Simulation summary

| formula | space group | system | theory | remark | result | experimental value |
|---|---|---|---|---|---|---|
| 1:2 ordered perovskite Ba$_3$MgTa$_2$O$_9$ | - | - | r²SCANh | - | atomic volume 14 Å^3/atom | volume = 13.65 Å³/atom (diffraction) |
| rock-salt ZrC | - | -1.5% biaxial strain in the (001) plane | DFT-LDA | - | minimum optical phonon frequency ω$_{min}$ at the Γ point (imaginary modes negative) 423.9 cm-1 | - |
| zinc-blende ZnS | - | - | GGA-PBE | - | harmonic mean of the directional hole effective masses 0.364 m_e | hole mass = 0.59 m_e (zincblende, 300 K) |
| KFeSe$_2$ | C2/c | -0.75% biaxial strain in the (001) plane | GGA-PBEsol | doubtful: the gap is so narrow that the bands may be inverted | harmonic mean of the directional hole effective masses 0.947 m_e | - |
| Th2RuZn | Fm-3m | - | r²SCAN | - | atomic volume 23 Å^3/atom | - |
| D022 TaAl3 | I4/mmm | - | rev-vdW-DF2 | - | electronic density of states near the Fermi level (within about 0.2 eV) 0.160 states/eV per atom; average Fermi velocity 3.446 10⁵ m/s | - |
| RbFe2F7 | P4/mmm | - | r²SCAN+U | - | density ρ 3.56 g/cm3; energy above the convex hull of competing phases 9 meV/atom | - |
| ordered TiPtGe$_{0.5}$Si$_{0.5}$ | P-4m2 | - | GGA-PBEsol | without LO-TO splitting | highest-frequency Γ mode without LO–TO splitting 340 cm-1 | - |